Calculated properties

Al4CO4 (Cmc21)
functional: HSE06
computed bandgap energy: 5.18 eV

monoclinic Sr₂SnS₄ (#11)
functional: r²SCAN+rVV10
theoretical density: 3.76 g/cm³
lab value: Sr2SnS4 (orthorhombic): density = 3.66 g/cm³ (alternative orthorhombic cell, X-ray density)

monoclinic GaAlO3 (C2/m), temperature: 300, grain: 20, mass of: Ga, mass: 27.0
functional: Boltzmann equation in the hybrid HSE06, with Ga's mass set to 27
orientationally averaged κph at T = 300 K from the BTE with HSE06 force constants and an artificial mass for one element: 29.86 W/(m K)
κL along the highest-κL direction with one element's mass modified (BTE, HSE06, 300 K): 37.58 W/(m K)
lowest directional κL at 300 K from the HSE06 phonon Boltzmann transport equation with one element's mass modified: 23.12 W/(m K)
κL,max/κL,min at 300 K (HSE06 phonon BTE, mass of one element altered): 1.63
HSE06-BTE mean phonon thermal conductivity κph at 300 K with no isotope disorder and the mass of one element substituted: 30.02 W/(m K)
phonon ⟨Γ/ω⟩ at 300 K (HSE06, BTE, modified mass for one element): 0.86 %

hexagonal Rh (#194), under biaxial strain of +1% in the (0001) plane
functional: r2SCAN
density of states within about 0.2 eV of the Fermi energy: 1.483 states/eV per atom
Fermi velocity averaged over the Fermi surface: 4.152 10⁵ m/s
Drude plasma energy ħω_p averaged over directions: 8.082 eV
unscreened plasma energy in the basal plane: 8.006 eV
c-axis Drude plasma frequency: 8.234 eV
direction-averaged resistivity scaling figure of merit (ρ0λ): 4.045 10⁻¹⁶ Ω m²
lab value: Rh (Fm-3m): product of resistivity and mean free path = 4.5 10⁻¹⁶ Ω m² (film, by Fuchs' model, Fuchs-Sondheimer fit of resistivity against thickness); unstrained Rh (Fm-3m): plasma energy = 4.16 eV (from infrared Drude fit, optical), plasma energy = 5.19 eV (from infrared Drude fit, optical)

orthorhombic Ti₂GeSi₃ (#20)
functional: r2SCAN
heat of formation: -0.47 eV atom⁻¹

orthorhombic BaCrO₄ (#62), conduction electrons
functional: r²SCAN + spin-orbit coupling
remark: The electrons are so heavy that they may hop rather than move in bands, which the calculation assumes
absolute Seebeck coefficient S(T = 300 K) at doping level N = 1e+18 cm⁻³: -798 μV/K
absolute Seebeck coefficient S(T = 300 K) at doping level N = 1e+19 cm⁻³: -599 μV/K
absolute Seebeck coefficient S(T = 300 K) at doping level N = 1e+20 cm⁻³: -402 μV/K
absolute Seebeck coefficient S(T = 300 K) at doping level N = 1e+21 cm⁻³: -211 μV/K

Au3NbSeTe3 (R3m)
functional: DD-RSH-CAM
computed Eg (direct): 1.877 eV

tetragonal SrPdBi₂ (#129)
functional: r²SCAN+rVV10
Sr 4d partial density of states at the Fermi level per eV per Sr atom: 0.40
Pd 4d partial density of states at the Fermi level per eV per Pd atom: 0.38
Bi 6s partial density of states at the Fermi level per eV per Bi atom: 0.024
Bi 6p partial density of states at the Fermi level per eV per Bi atom: 0.58

orthorhombic SrLaMg₆ (#38)
functional: r2SCAN
R at λ = 450 nm: 55 %
R at λ = 550 nm: 68 %
R at λ = 633 nm: 69 %
R at λ = 650 nm: 69 %

tetragonal CaYIr₄Ge₄ (#123)
functional: r2SCAN
volume per atom: 17.7 Å³/atom

Mg3HgTe4 (P-43m), holes
functional: HSE06 + spin-orbit coupling
absolute Seebeck coefficient S(T = 900 K) at doping level N = 1e+18 cm⁻³: 672 μV/K
absolute Seebeck coefficient S(T = 900 K) at doping level N = 1e+19 cm⁻³: 474 μV/K
absolute Seebeck coefficient S(T = 900 K) at doping level N = 1e+20 cm⁻³: 281 μV/K
absolute Seebeck coefficient S(T = 900 K) at doping level N = 1e+21 cm⁻³: 118 μV/K

MoCr2MnAl2 (P4mm), (101) surface, ending in CrMn0.5 (out of CrMn) over 2 Al
functional: r2SCAN
vacuum work function: 3.86 eV

Ag2CdSiSe2Te2 (C2)
functional: MACE-MPA-0 (machine-learned potential)
heat of formation: -0.28 eV atom⁻¹

orthorhombic In₃O₂F₅ (#62)
functional: r2SCAN
mean force-constant self-term for In: 260 N/m
mean force-constant self-term for O: 216 N/m
mean force-constant self-term for F: 113 N/m

Mg2CdS3 (Fdd2), Mg vacancy, site 8a at 0 0 0
functional: r²SCAN with HSE06 band edges
remark: further charges may be stable
ZPL of the conduction-band-to-defect transition (initial charge state -1): 1.55 eV
structural relaxation energy after a defect of charge -1 captures an electron: 0.61 eV
avg. phonon energy (e⁻ capture at q = -1): 30 meV
lower limit on the Huang–Rhys factor for electron capture by a center of charge -1: 20.0
classical CC-diagram barrier to nonradiative electron trapping by a defect of charge -1: 0.37 eV
luminescence band maximum for radiative capture of an electron by the defect with charge -1: 0.95 eV

CaZr2TeO8 (Cmmm), Ca vacancy
functional: r²SCAN with HSE06 band edges
remark: further charges may be stable
emission bandwidth at 300 K for electron capture by a center of charge -1: 0.79 eV

tetragonal FeNi₁₂Pt₃ (#123)
functional: r2SCAN
site-projected magnetic moment of Fe: 3.16 μ_B

SrYIn (I4/mmm)
functional: r2SCAN
imaginary part of the interband dielectric function at 3 eV: 7.5
imaginary part of the interband dielectric function at 5 eV: 3.7

tetragonal Zr₄Si₃Sb₅ (#115)
functional: r2SCAN
ρλ along the worst axis: 89.1 ×10⁻¹⁶ Ω m²

Rb3Ac2BiS6 (C2/m), Bi vacancy
functional: r²SCAN+rVV10 with HSE06 band edges
emission bandwidth at 300 K for electron capture by a center of charge +1: 0.64 eV

half-Heusler TiRhSb (F-43m)
functional: r2SCAN
hole Fröhlich coupling constant: 0.38
Fröhlich α for electrons: 0.31

cubic ScZrZn₂ (#225)
functional: PBEsol
elastic constant C44: 76.10 GPa
Drude plasma energy ħω_p averaged over directions: 3.337 eV
direction-averaged resistivity scaling figure of merit (ρ0λ): 13.00 10⁻¹⁶ Ω m²
Voigt-Reuss-Hill Poisson ratio ν_VRH: 0.300
speed of sound (longitudinal, polycrystalline): 5.092 km/s
speed of sound (shear waves, polycrystal): 2.720 km/s

triclinic C₁₄H₁₈N₂S₆ (#2)
functional: r²SCAN+rVV10 shifted to the HSE06 gap
computed absorption edge offset above Eg: 0.12 eV
photon energy at which the direct absorption coefficient reaches 10 μm⁻¹: 1.92 eV
maximum theoretical PV efficiency for a 0.5-micrometer-thick absorber (direct absorption only): 24.5 %

orthorhombic Sc₃As₂S (#71), P = 20 GPa
functional: r2SCAN
volume per atom: 16.8 Å³/atom

MnAs2F12 (P-1)
functional: r²SCAN+rVV10
remark: doubtful
hole eff. mass (directional harmonic avg.): 6.554 m₀

trigonal Sc₄In₂O₉ (#165)
functional: r2SCAN
me*: 0.54 m₀

Lu2BiAsO8 (C2)
functional: HISS
computed Eg (direct): 3.972 eV

triclinic C₁₃H₁₈ClNO₂ (#2)
functional: r²SCAN+rVV10
hull distance: 156 meV per atom
cohesive energy Ec: 4.64 eV atom⁻¹
theoretical density: 1.41 g/cm³

tetragonal Cs₄TiS₄ (#137)
functional: HSE06
computed bandgap energy: 3.66 eV

Ta₂Si on a Si(111) substrate, with Se segregation
functional: r2SCAN
interfacial energy: 1.34 J m-2

triclinic Na₄ReO₅ (#2)
functional: r2SCAN
hull distance: 24 meV per atom
cohesive energy Ec: 4.48 eV atom⁻¹
theoretical density: 5.04 g/cm³
energy of formation including the spin-orbit interaction: -1.871 eV atom⁻¹

monoclinic Li₂ZrO₃ (#15), conduction electrons
functional: r²SCAN + spin-orbit coupling
(S²σ/τ)_max at T = 300 K: 9.0 ×10¹⁰ W/(m K² s)
(S²σ/τ)_max at T = 600 K: 26 ×10¹⁰ W/(m K² s)
(S²σ/τ)_max at T = 900 K: 44 ×10¹⁰ W/(m K² s)